Simulation summary

PtNi2Ga in P4/mmm was studied in PBEsol+DMFT, where its γ equals 22.524 mJ/(mol K²).
Hf3Ni2Ru in P4/mmm was studied in r2SCAN, where its energy above the hull (EAH) equals 90 meV atom⁻¹, its E_coh per atom equals 6.31 eV/atom, its DOS at the Fermi level equals 0.64 per eV per atom, its γ_band equals 9.00 mJ/(mol K²), its ρ_calc equals 12.89 g/cm³ and its formation energy per atom including spin-orbit coupling equals -0.541 eV/atom.
Mg3PdGa12 in #123 was studied in r2SCAN, where its energy above the hull (EAH) equals 113 meV atom⁻¹, its E_coh per atom equals 2.77 eV/atom, its DOS at the Fermi level equals 0.38 per eV per atom, its γ_band equals 14.2 mJ/(mol K²) and its ρ_calc equals 6.09 g/cm³.
InGa3P2Sb2 in P-4m2 was studied in PET-OMAD-S (machine-learned potential), where its lowest ω_opt(Γ) (< 0 if imaginary) equals 34.77 cm⁻¹, its directionally averaged linear coefficient of thermal expansion (CTE) at room temperature equals 5.463 ppm/K, its thermodynamic Grüneisen parameter γ_th at room temperature equals 0.638, its Cp (300 K) equals 186.24 J/(mol K) and its entropy at 298.15 K equals 282.56 J/(mol K).
Within r²SCAN+U, ZrTaVO6 in P42nm is found to have a lattice vibrational entropy at 50 K of 9.9 J/(mol K), a lattice vibrational entropy at 100 K of 37.8 J/(mol K), a lattice vibrational entropy at 200 K of 107.1 J/(mol K), a lattice vibrational entropy at 298 K of 168.3 J/(mol K), a lattice vibrational entropy at 600 K of 303.3 J/(mol K) and a lattice vibrational entropy at 1000 K of 412.2 J/(mol K).
CrRh4CuGa2 in #123 was studied in r2SCAN, where its energy above the hull (EAH) equals 0.0 meV atom⁻¹, its E_coh per atom equals 4.84 eV/atom, its DOS at the Fermi level equals 0.38 per eV per atom, its γ_band equals 7.20 mJ/(mol K²) and its ρ_calc equals 10.43 g/cm³.
Gd3GaO6 in #36 was studied in r²SCAN, quasi-harmonic to first order, at constant pressure, with the electrons' part, if any, where its constant-pressure heat capacity C_p at room temperature computed with the r2SCAN functional equals 204 J/(mol K).
BaMg2SbBi in #156 was studied in r2SCAN, where its lowest ω_opt(Γ) (< 0 if imaginary) equals 61.10 cm⁻¹, its directionally averaged linear coefficient of thermal expansion (CTE) at room temperature equals 13.62 ppm/K, its α_⊥c(300 K) equals 12.41 ppm/K, its CTE ∥ c at room temperature equals 16.03 ppm/K, its thermodynamic Grüneisen parameter γ_th at room temperature equals 1.292 and its Cp (300 K) equals 121.60 J/(mol K).
Within PBEsol+DMFT, MoFe3B4 in #6 is found to have a γ of 59.608 mJ/(mol K²).
Within r²SCAN+U, BaCrF5 in P212121 is found to have an isochoric heat capacity C_V at T = 50 K of 33.6 J/(mol K), an isochoric heat capacity C_V at T = 100 K of 76.3 J/(mol K), an isochoric heat capacity C_V at T = 200 K of 124.6 J/(mol K), an isochoric heat capacity C_V at T = 298 K of 147.0 J/(mol K), an isochoric heat capacity C_V at T = 600 K of 166.6 J/(mol K) and an isochoric heat capacity C_V at T = 1000 K of 171.5 J/(mol K).
Within r2SCAN, Cu4InGe in F-43m is found to have an energy above the hull (EAH) of 115 meV atom⁻¹, an E_coh per atom of 3.55 eV/atom, a DOS at the Fermi level of 0.23 per eV per atom, a γ_band of 3.24 mJ/(mol K²) and a ρ_calc of 8.61 g/cm³.
Within r2SCAN, Co4Ir3 in #71 is found to have an energy above the hull (EAH) of 78 meV atom⁻¹, an E_coh per atom of 5.68 eV/atom, a DOS at the Fermi level of 1.12 per eV per atom, a γ_band of 18.48 mJ/(mol K²), a ρ_calc of 15.38 g/cm³ and a formation energy per atom including spin-orbit coupling of 0.071 eV/atom.
Within PBEsol+DMFT at 600 K with a fixed double counting, paramagnetic, NbAs in #109 is found to have an energy gap from paramagnetic DMFT of 0.0 eV, a DMFT mass enhancement of 1.09, a DMFT Sommerfeld coefficient per mole of formula units of 0.4 mJ/(mol K²), a max. local √⟨m_z²⟩ (DMFT) of 1.73 μB and a DMFT long-time local moment along one axis in the paramagnetic state, maximum over sites of 0.02 μB. As measured, it has a band gap of 0 eV (metallic, no gap) and a Sommerfeld coefficient of 0.09 mJ/(mol K²) (below 7 K, by thermal relaxation calorimetry, on three single crystals together).
NiIrSi in #62 was studied in r2SCAN, where its energy above the hull (EAH) equals 44 meV atom⁻¹, its E_coh per atom equals 6.02 eV/atom, its DOS at the Fermi level equals 0.66 per eV per atom, its γ_band equals 4.71 mJ/(mol K²), its ρ_calc equals 12.69 g/cm³ and its formation energy per atom including spin-orbit coupling equals -0.526 eV/atom.
Within r2SCAN, Pr2MgNi2 in P4/mbm is found to have an energy above the hull (EAH) of 0.0 meV atom⁻¹, a DOS at the Fermi level of 0.66 per eV per atom, a γ_band of 7.85 mJ/(mol K²) and a ρ_calc of 6.34 g/cm³.
Within PBEsol+DMFT, RuCo3Ag in #160 is found to have a γ of 69.70 mJ/(mol K²).